Computed values

r2SCAN+rVV10 run on orthorhombic NbRb3S4 (Pnma, orthorhombic) finished: electron effective mass along a = 1.7 m_0, electron effective mass me* along the c direction = 2.7 m_0, me*[010] = 3.6 m_0
r2SCAN+U run on double perovskite CrMn2O6Sb, temperature: 600 K finished: lattice thermal conductivity κL in the a direction = 2.2 W/mK, lattice thermal conductivity along [010] = 2.3 W/mK, lattice thermal conductivity along [001] = 2.4 W/mK
r2SCAN+rVV10 run on monoclinic CdI2O2Pb2 (C2/m, monoclinic) finished: me*[010] = 0.36 m_0, electron effective mass me* at 10° from a = 0.37 m_0, me* (10° from c*) = 1.1 m_0
r2SCAN run on rhombohedral sodium yttrium oxide (R3m, rhombohedral) finished: volume = 14.2 Å³/atom; vs expt.: NaYO2 (C2/c): volume = 13.62 Å³/atom (diffraction)
r2SCAN+rVV10 with HSE06 band edges run on Pmn21 Cu2ZnSiS4(010) on R-3m RbTbSe2(0001) (remark: 4f levels left out) finished: valence band offset Ev(Cu2ZnSiS4) − Ev(RbTbSe2) = -2.58 eV, conduction band offset Ec(Cu2ZnSiS4) − Ec(RbTbSe2) = -2.41 eV
r2SCAN run on monoclinic CdO8P2Ti (C2/m, monoclinic) finished: energy above the hull (EAH) = 5 meV per atom, cohesive energy per atom = 5.45 eV per atom, mass density = 4.01 g cm⁻³
r2SCAN run on tetragonal AlCo2Si (P4/mmm, tetragonal) finished: frequency of the lowest Γ-point optical mode (negative values denote imaginary frequencies) = 204.5 cm-1
r2SCAN run on ErIrGe (Pnma) finished: formation energy per atom = -1.05 eV per atom
r2SCAN run on rhombohedral Pd3Te2 (R32, rhombohedral) finished: shear modulus = 33.0 GPa, Young's modulus E = 87.7 GPa, Poisson ratio = 0.33, mass density = 8.86 g cm⁻³, bulk modulus = 85.9 GPa, elastic anisotropy index Aᵁ = 0.51; vs expt.: Pd3Te2 (Rh3Te2 type, Cmcm): density = 9.87 g/cm³ (X-ray density, X-ray diffraction)
r2SCAN+rVV10 run on C14H14CdN6O3S2 (C2/c) finished: elastic constant C46 = -5.3 GPa
r2SCAN run on trigonal CaIrO6Y (P-31c, trigonal) finished: mean-field estimate of the ordering temperature = 196 K, Curie–Weiss temperature = 196 K, magnon bandwidth = 74 meV
r2SCAN run on Y3Mg3AuZn2 (P-62m) finished: N(EF) = 0.81 per eV per atom
OFR2 run on tetragonal C2Ge2HfSi3 (P-4m2, tetragonal) finished: volume = 15.1 Å³/atom
r2SCAN run on monoclinic CuPt2S4 (P2/m, monoclinic), temperature: 300 K finished: lattice component of thermal conductivity (κl) = 10 W/mK, lattice thermal conductivity κ_pure of isotopically pure material = 10 W/mK, lattice thermal conductivity including grain-boundary scattering (100 nm grains) = 4.9 W/mK, lattice component of thermal diffusivity = 5.0 mm²/s, ρc_v = 2.05 MJ/(m³ K), heat-capacity-weighted anharmonic phonon linewidth as a percentage of frequency = 1.1
r2SCAN run on tetragonal PtRh3Sb4Sr2 (P-4m2, tetragonal) finished: nearest-neighbour Rh–Sb distance = 2.62 angstrom, nearest-neighbour Pt–Sb distance = 2.68 angstrom, nearest-neighbour Sr–Rh distance = 3.47 angstrom
PBEsol run on tetragonal HfN2Zn (I41/amd, tetragonal) (remark: doubtful: two programs disagree under PBEsol) finished: calculated minimum direct band gap = 1.786 eV
HSE06 with spin–orbit coupling run on rhombohedral GST124 finished: electrical conductivity per relaxation time σ/τ of the undoped material at 300 K = 0.012 ×10¹⁸ per Ω m s, electrical conductivity per relaxation time σ/τ of the undoped material at 600 K = 0.32 ×10¹⁸ per Ω m s, electrical conductivity per relaxation time σ/τ of the undoped material at 900 K = 1.5 ×10¹⁸ per Ω m s
r2SCAN run on tetragonal Sc4Se3Si (I4/mmm, tetragonal) (remark: without LO-TO splitting) finished: highest phonon wavenumber at q = 0 (without LO–TO splitting) = 366 cm-1
r2SCAN+rVV10 with HSE06 band edges run on monoclinic Br7STa3 (Cm, monoclinic), interstitial H atom (H_i), Δμ at the growth limit of lowest defect ΔHf finished: formation energy with the Fermi level at midgap = 1.28 eV
r2SCAN with HSE06 band edges run on monoclinic IrSSi (P21/c, monoclinic), substitutional F on the S site (FS), Δμ at the growth limit of lowest defect ΔHf (remark: further charges may be stable) finished: formation energy with the Fermi level at midgap = 2.29 eV
PBEsol run on tetragonal As2BaIrNi(100) surface (I-4m2, tetragonal), t_film = 8.0 Å finished: N(E) within ~0.2 eV of EF = 0.560 states/eV per atom
PBEsol run on orthorhombic LaSc2Si4 (Immm, orthorhombic), -0.5% (001) biaxial strain finished: N(E) within ~0.2 eV of EF = 0.431 states/eV per atom, strain energy per atom = 0.723 meV per atom, mean in-plane stress (negative in compression) = -1.170 GPa
r2SCAN run on tetragonal AgPt3 (P4/mmm, tetragonal) finished: bare plasma frequency ωpl = 5.65 eV, √⟨v_F²⟩ = 4.54 ×10⁵ m/s, resistivity–mean free path product (ρλ) = 8.85 ×10⁻¹⁶ Ω m², ħω_p,min = 3.61 eV, maximum plasma frequency = 6.43 eV, ρλ along the most favorable axis = 6.73 ×10⁻¹⁶ Ω m²
r2SCAN+rVV10 run on rhombohedral CNb2Se2 (R-3m, rhombohedral) finished: Nb 4d electron count per atom (filled states) = 4.0, C 2p electron count per atom (filled states) = 3.2, centroid of the occupied C 2p PDOS (EF = 0) = -4.52 eV, Se 4p electron count per atom (filled states) = 4.3, centroid of the occupied Se 4p PDOS (EF = 0) = -3.26 eV